Calculated properties

According to HSE06, triclinic RbH$_3$P$_2$O$_6$ (P$\bar{1}$) has a calculated direct band gap of 7.43 eV and a calculated band-gap energy (incl. SOC) of 7.33 eV.
According to r²SCAN, pyrochlore Sm$_2$Tc$_2$O$_7$ (remark: 4f levels left out) has a calculated direct band gap of 1.58 eV.
At the r²SCAN+rVV10 level, HgNbSe3 (P21) shows a calculated direct band gap of 0.31 eV.
At the HSE06 level, Sr2CaWO6 (P21/c) (on the r2SCAN structure) shows a calculated direct band gap of 4.70 eV. In the lab, Sr2CaWO6 (P21/c) shows a band gap of 3.6 eV (powder, diffuse reflectance).
At the HSE06 level, monoclinic barium uranium magnesium arsenide (Ba$_2$UMg$_2$As$_4$) (C2/m) shows a calculated direct band gap of 0.94 eV.
At the r²SCAN+rVV10 level, triclinic C$_4$H$_{12}$F$_3$FeN$_2$O$_4$S (P$\bar{1}$) shows a calculated direct band gap of 2.05 eV.
At the r²SCAN+rVV10 level, triclinic C$_5$H$_4$N$_2$O$_3$S$_2$ (P$\bar{1}$) shows a calculated direct band gap of 2.51 eV.
According to HSE06, tetragonal magnesium zinc nitride (Mg$_2$ZnN$_2$) (I4/mmm) has a calculated direct band gap of 1.43 eV.